[lab-measured] Hg3H18C4S2N2Cl6O2 (P-1, Z = 1, 193 K, diffraction): cell volume = 473.8 Å³
[lab-measured] C6H4ClN (P21/c, 48 atoms per cell, 100 K, diffraction): cell volume = 543.4 Å³